First-principles data

Formula	Symmetry	System	Functional	Result	experiment
tetragonal HfSiO4 (hafnium silicate)	I4_1/amd	Y_Hf	hybrid DFT (HSE06)	total spin moment for q = 0 1 μB; total spin moment for q = -1 0 μB	-
In0.6875Al0.3125As/In0.625Al0.375P on InP(001)	-	-	HSE06+SOC	conduction band lineup (In0.625Al0.375P measured from In0.6875Al0.3125As) 0.537 eV; valence band lineup (In0.6875Al0.3125As measured from In0.625Al0.375P) 0.397 eV; calculated Eg(In0.6875Al0.3125As) 1.003 eV; calculated Eg(In0.625Al0.375P) 1.937 eV	-
Ti2S	Pnma	-	DFT (r2SCAN)	volume 14.3 Å^3/atom	Ti2S (Pnnm): volume = 14.72 Å³/atom (diffraction)
orthorhombic Fe11 Si1	Cmmm	spin polarization neglected	DFT (r2SCAN)	volume 10.2 Å^3/atom	-
Zr6C5N	C2/m	-	DFT (r2SCAN)	modulus of rigidity (G) 183 GPa; Young's modulus 436 GPa; Poisson's ratio 0.19; density ρ 6.66 g cm⁻³; K 237 GPa; universal anisotropy index (5G_V/GR + KV/KR − 6) 0.00	-
orthorhombic B4 Fe2 Ir2 Rh1 Y2	Fmmm	-	DFT (r2SCAN)	L* (CIELAB colour) 75; a* 0.00; CIELAB b* 5; chroma (C*ab) 5	-
trigonal F9 Ni2 Sr1 Tl3	P-3m1	-	r2SCAN+U	VB1–VB2 splitting in the spin channel of the VBM 0.16 eV	-
cubic Al1 Cr1 Fe1 V1	F-43m	-	DFT (r2SCAN)	Re(ε) at 633 nm 15; imaginary part of the dielectric function at 633 nm 26	-